Calculated properties

Compound, Symmetry, System, Method, Volume [Å³/atom], experiment
Zr-Rh-Cu compound ZrRh2Cu, "Fm-3m, No. 225", -, HISS+SOC, 15, -
Co-Au-Ga-Bi compound CoAu5Ga2Bi2, "P3m1, No. 156", -, DFT-PBEsol, 20, -
K2SiBr6, "I4/m, No. 87", -, hybrid DFT (HSE06), 32, -
CuPS3, P42/mnm, at 3 GPa, SevenNet-l3i5 (machine-learned potential), 20, -
SrPb2O2Br2, C2/m, -, rVV10, 26, -
iron arsenide, "I4_1md, No. 109", -, rev-vdW-DF2, 14, FeAs (Pnma): volume 13.81 Å³/atom (diffraction)
Mg-In compound Mg5In6, "P-1, No. 2", -, DFT (r2SCAN), 24, -
Ga2In3P3As2, "Imm2, No. 44", "(001) biaxial strain, ε = +2%", hybrid DFT (HSE06), 25, -
In-Ag-Al compound In4AgAl3, "P4/mmm, No. 123", -, AM05, 21, -
Ba-Co compound Ba4Co, "Fdd2, No. 43", -, DFT (r2SCAN), 50, -
manganese cobalt germanide (Mn3Co2Ge5), "P3m1, No. 156", -, DFT (r2SCAN), 16, -
strontium tetrafluoroborate, "C2/m, No. 12", -, DFT (r2SCAN), 12, "Sr(BF4)2 (Pbca): volume 11.90 Å³/atom (200 K, diffraction)"